{"compound": "ScAlO3 (scandium orthoaluminate)", "space_group": "R3c", "method": "r²SCAN", "remark": "without LO-TO splitting", "highest Γ-point phonon frequency [cm-1]": 724}
{"compound": "SrMgC2O6", "space_group": "R-3", "system": "-1% biaxial strain in the (0001) plane", "method": "PBEsol", "remark": "without LO-TO splitting", "highest Γ-point phonon frequency [cm-1]": 1443}
{"compound": "ordered Zn0.75Cd0.25Te", "space_group": "Amm2", "method": "r²SCAN", "remark": "without LO-TO splitting", "highest Γ-point phonon frequency [cm-1]": 184}
{"compound": "InGa3P2Sb2", "space_group": "P3m1", "method": "PBEsol", "remark": "without LO-TO splitting", "highest Γ-point phonon frequency [cm-1]": 343}
{"compound": "Er2(C2O4)(HPO3)2·4H2O", "space_group": "P-1", "method": "r²SCAN", "remark": "without LO-TO splitting", "highest Γ-point phonon frequency [cm-1]": 3689}
{"compound": "Cu2HgSnSe2S2", "space_group": "C2", "method": "r²SCAN", "remark": "without LO-TO splitting", "highest Γ-point phonon frequency [cm-1]": 322}
{"compound": "BaMgSe2", "space_group": "Cmcm", "system": "on the lattice of BaMgS2", "method": "SOGGA", "remark": "without LO-TO splitting", "highest Γ-point phonon frequency [cm-1]": 374}
{"compound": "CuAg", "space_group": "Fd-3m", "method": "LDA", "remark": "without LO-TO splitting", "highest Γ-point phonon frequency [cm-1]": 299}
{"compound": "TiS2 (titanium(IV) sulfide)", "space_group": "P4_2/mnm", "method": "vdW-DF3-opt2", "remark": "without LO-TO splitting", "highest Γ-point phonon frequency [cm-1]": 399}
{"compound": "gamma′-tetracobalt nitride", "system": "-2% uniaxial deformation along [111]", "method": "PBEsol", "remark": "without LO-TO splitting", "highest Γ-point phonon frequency [cm-1]": 658}
{"compound": "LaIrGe", "space_group": "I4_1md", "method": "r²SCAN", "remark": "without LO-TO splitting", "highest Γ-point phonon frequency [cm-1]": 245}
{"compound": "C10H24BrN2NaO5", "space_group": "C2", "method": "r2SCAN+rVV10", "remark": "without LO-TO splitting", "highest Γ-point phonon frequency [cm-1]": 3459}
{"compound": "TaMoVCrC2", "space_group": "P4mm", "system": "-2% uniaxial deformation along [110]", "method": "PET-OMat-S (machine-learned potential)", "remark": "without LO-TO splitting", "highest Γ-point phonon frequency [cm-1]": 683}
{"compound": "TiSnPtS6", "space_group": "P3m1", "system": "+3.6% shear strain between [1-100] and [11-20]", "method": "rVV10", "remark": "doubtful: the cells may differ in a second way, such as a distortion that only some of them made, so their differences needn't come from the stated change; without LO-TO splitting", "highest Γ-point phonon frequency [cm-1]": 350}
{"compound": "DyCuOSe", "space_group": "P4/nmm", "method": "r²SCAN", "remark": "without LO-TO splitting", "highest Γ-point phonon frequency [cm-1]": 539}
{"compound": "K2Li2SeTe", "space_group": "P4mm", "system": "-1.2% uniaxial deformation along [110]", "method": "r2SCAN+D3(BJ)", "remark": "without LO-TO splitting", "highest Γ-point phonon frequency [cm-1]": 363}
{"compound": "Zn2MnF6", "space_group": "R3", "method": "r2SCAN+U", "remark": "without LO-TO splitting", "highest Γ-point phonon frequency [cm-1]": 488}
{"compound": "MnGaGeO5", "space_group": "Pnnm", "method": "r2SCAN+U", "remark": "without LO-TO splitting", "highest Γ-point phonon frequency [cm-1]": 907}
{"compound": "RbLiAg2Se2", "space_group": "C2/m", "method": "PET-OMat-S (machine-learned potential)", "remark": "without LO-TO splitting", "highest Γ-point phonon frequency [cm-1]": 488}
{"compound": "CuCr2S4 (copper thiochromite)", "space_group": "Fd-3m", "method": "r²SCAN", "remark": "without LO-TO splitting", "highest Γ-point phonon frequency [cm-1]": 384}
{"compound": "In2GaAlP4", "space_group": "Pm", "system": "-3% [010] uniaxial strain, lateral dimensions fixed", "method": "GFN1-xTB (tight binding)", "remark": "without LO-TO splitting", "highest Γ-point phonon frequency [cm-1]": 397}
{"compound": "MoN2 (molybdenum dinitride)", "space_group": "P6_3/mmc", "system": "+1.2% uniaxial deformation along [11-20]", "method": "PBEsol", "remark": "without LO-TO splitting", "highest Γ-point phonon frequency [cm-1]": 1134}
{"compound": "TlPSSe2", "space_group": "Immm", "method": "PET-OMAD-S (machine-learned potential)", "remark": "without LO-TO splitting", "highest Γ-point phonon frequency [cm-1]": 502}
{"compound": "BaAg2Si2", "space_group": "I4/mmm", "method": "PBEsol", "remark": "without LO-TO splitting", "highest Γ-point phonon frequency [cm-1]": 348}
{"compound": "SrCaCdAsSb", "space_group": "Cmc2_1", "system": "+1% uniaxial deformation along [100]", "method": "r²SCAN", "remark": "without LO-TO splitting", "highest Γ-point phonon frequency [cm-1]": 216}
{"compound": "Nb4Rh4Sn3Sb", "space_group": "P-43m", "system": "under biaxial strain of +1% in the (111) plane", "method": "PBEsol", "remark": "without LO-TO splitting", "highest Γ-point phonon frequency [cm-1]": 223}
{"compound": "IrF4 (iridium(IV) fluoride)", "space_group": "Fdd2", "method": "r²SCAN", "remark": "without LO-TO splitting", "highest Γ-point phonon frequency [cm-1]": 683}
{"compound": "xenotime-type lutetium orthophosphate", "system": "at p = 8 GPa", "experimental value": "LuPO4 (I41/amd) at ambient pressure: highest zone-centre phonon 1069 cm⁻¹ (single crystal, polarized micro-Raman at room temperature)", "method": "PBEsol", "remark": "without LO-TO splitting", "highest Γ-point phonon frequency [cm-1]": 1091}
{"compound": "ordered Sc2In0.5Al0.5", "space_group": "P-6m2", "system": "strained +3% in shear between [0001] and [1-100]", "method": "PBEsol", "remark": "without LO-TO splitting", "highest Γ-point phonon frequency [cm-1]": 285}
{"compound": "BaNi2Ge", "space_group": "P63/mmc", "method": "PBEsol", "remark": "without LO-TO splitting", "highest Γ-point phonon frequency [cm-1]": 263}
{"compound": "NbRuIrCo", "space_group": "Pmmm", "system": "-0.8% biaxial strain in the (001) plane", "method": "PBEsol", "remark": "without LO-TO splitting", "highest Γ-point phonon frequency [cm-1]": 218}
{"compound": "Ag2BiSbO4", "space_group": "C2", "system": "on the lattice of K2BiSbO4", "method": "PBEsol", "remark": "without LO-TO splitting", "highest Γ-point phonon frequency [cm-1]": 613}